Calculated properties

1. ordered In₀.₆Al₀.₄P₀.₆As₀.₄ (Imm2): GFN1-xTB (tight binding) min. optical phonon freq. at Γ (imag. as negative) 24.64 1/cm
2. chalcopyrite AgAlS₂, [001] axis strained uniaxially by +2%: DFT-r2SCAN min. optical phonon freq. at Γ (imag. as negative) 38.34 1/cm, orientationally averaged electronic relative permittivity εr,∞ 5.260, zero-frequency electronic refractive index (directional average) 2.293, birefringence n∥ − n⊥ relative to the optic axis -0.058 [experiment: unstrained AgAlS2 (chalcopyrite, I-42d): refractive index = 2.3]
3. VPd₇ (I4/mmm), [110] axis strained uniaxially by +1%: GFN1-xTB (tight binding) min. optical phonon freq. at Γ (imag. as negative) 85.41 1/cm
4. Na2Rh (Fm-3m), at 1 GPa: DFT-PBEsol min. optical phonon freq. at Γ (imag. as negative) 162.5 1/cm
5. RuAuF₆ (P3̄1c): DFT-PBEsol min. optical phonon freq. at Γ (imag. as negative) -31.42 1/cm
6. wurtzite MgSe (P6₃mc), (112̄0) plane strained biaxially by +0.75%: DFT-r2SCAN min. optical phonon freq. at Γ (imag. as negative) 59.96 1/cm, orientationally averaged electronic relative permittivity εr,∞ 4.234, zero-frequency electronic refractive index (directional average) 2.058 [experiment: unstrained MgSe (phase not stated): refractive index = 2.42 (at 589 nm); unstrained MgSe (rock-salt, Fm-3m): electronic permittivity = 5.95]
7. ordered InGaS₂.₅Se₀.₅ (C2), [100] axis strained uniaxially by -1.5%: DFT-HSE06 min. optical phonon freq. at Γ (imag. as negative) 57.45 1/cm
8. ScIr₂Ga (Fm3̄m), (110) plane strained biaxially by -1%: SevenNet-l3i5 (machine-learned potential) min. optical phonon freq. at Γ (imag. as negative) 107.2 1/cm
9. 2H-WSe₂ (P6₃/mmc): r²SCAN+D3(BJ) min. optical phonon freq. at Γ (imag. as negative) 22.63 1/cm, average κL at room temperature 39.96 W/(m·K), lattice thermal conductivity perpendicular to the c axis at room temperature 58.36 W/(m·K), phonon thermal conductivity along the c-axis at room temperature 3.167 W/(m·K), isotopically pure lattice thermal conductivity κ_pure at room temperature, averaged over x, y and z 43.05 W/(m·K) [experiment: thermal conductivity = 2.45 W/(m K) (along c, 295 K, time-domain thermoreflectance), thermal conductivity = 40 W/(m K) (in the basal plane, 295 K, time-domain thermoreflectance)]
10. Ga5N4Sb (R3m): DFT-r2SCAN min. optical phonon freq. at Γ (imag. as negative) 35.35 1/cm
11. MgSn₄Se₅ (R3̄m), (0001) plane strained biaxially by +1%: DFT-PBEsol min. optical phonon freq. at Γ (imag. as negative) 40.27 1/cm
12. Ta3Cr (P4/mmm), -2% biaxial strain in the (100) plane: DFT-r2SCAN min. optical phonon freq. at Γ (imag. as negative) 96.58 1/cm